DFT results

compound, symmetry, case, method, mean atomic volume [Å³/atom], observed
face-centered cubic Pd, -, external pressure of 5 GPa, r2SCAN meta-GGA, 14.6, Pd (Fm-3m) at ambient pressure: volume 14.71 Å³/atom (diffraction)
rhombohedral GeTe, -, "(0001) biaxial strain, ε = -1.2%", GGA-PBEsol, 25.8, unstrained GeTe (Fm-3m): volume 27.27 Å³/atom (diffraction)
Sn₁₂As₂P₇, "P3̄m1, no. 164", -, r2SCAN meta-GGA, 23.6, -
ZrTiSi₄ (zirconium titanium silicide), "F222, no. 22", -, optB88-vdW, 15.7, -